{"compound": "alpha-PbO2-type GeO2", "space_group": "Pbcn", "system": "+0.75% biaxial strain in the (001) plane", "method": "HSEsol", "calculated band-gap energy [eV]": 3.80, "expt.": "unstrained GeO2 (rutile, P42/mnm): band gap = 4.68 eV (10 K, optical absorption)"}
{"compound": "Be₂HgCd₃Te₆", "space_group": "P3m1, No. 156", "method": "evGW0@PBEsol", "calculated band-gap energy [eV]": 1.23}
{"compound": "Sc₆SnTe₁₀", "space_group": "R3̄m, No. 166", "system": "+3% biaxial strain in the (0001) plane", "method": "DFT-r2SCAN", "calculated band-gap energy [eV]": 0.51}
{"compound": "Y₁₃Gd₃O₂₄", "space_group": "C2, No. 5", "method": "DFT-HSE06", "calculated band-gap energy [eV]": 5.50}
{"compound": "NbTaI₆Br₂", "space_group": "C2, No. 5", "system": "-1.5% uniaxial strain along [010]", "method": "HSE06+D3", "calculated band-gap energy [eV]": 0.77}
{"compound": "SnC2N2S2", "space_group": "P-1", "method": "HISS", "calculated band-gap energy [eV]": 3.48, "expt.": "optical gap = 3.37 eV (powder, diffuse reflectance)"}
{"compound": "HfLiNaBr₆", "space_group": "P3̄1c, No. 163", "method": "DFT-HSE06", "calculated band-gap energy [eV]": 4.39}
{"compound": "AlGaSc₂N₄", "space_group": "I4̄, No. 82", "system": "-1.5% uniaxial strain along [110]", "method": "DFT-r2SCAN", "calculated band-gap energy [eV]": 3.18}
{"compound": "KAsSe₂", "space_group": "Cc, No. 9", "method": "r2SCAN+rVV10", "calculated band-gap energy [eV]": 1.77}
{"compound": "K2ZnB2O5", "space_group": "C2/c", "method": "DFT-HSE06", "calculated band-gap energy [eV]": 5.47}
{"compound": "SnO₂", "space_group": "C2/m, No. 12", "method": "DFT-HSE06", "calculated band-gap energy [eV]": 3.17, "expt.": "SnO2 (phase not stated): band gap = 3.6 eV (bulk, approximate)"}
{"compound": "Cr₁₀BaS₁₆", "space_group": "P1̄, No. 2", "method": "DFT-HSE06", "calculated band-gap energy [eV]": 2.04}